First-principles data

Formula & Symmetry & experiment & Method & Heat capacity Cp at 300 K [J/(mol K)] & Mass-specific heat capacity at 300 K [J/(g K)] & Electronic contribution to the heat capacity [J/(mol K)] \\
\hline
Ni₄Co & R-3m, #166 & - & DFT (r2SCAN) & 121.0 & 0.412 & 4.0 \\
Ni₂SrP₄ & Fddd, #70 & - & DFT (r2SCAN) & 158.2 & 0.481 & 2.1 \\
elemental manganese (Mn) & I-43m, #217 & heat capacity = 26.3 J/(mol K) (298.15 K, evaluated compilation) & DFT (r2SCAN) & 24.5 & 0.446 & 0.6 \\
Ni2Zn3Ge & Fd-3m & - & DFT (r2SCAN) & 147.6 & 0.382 & 1.2 \\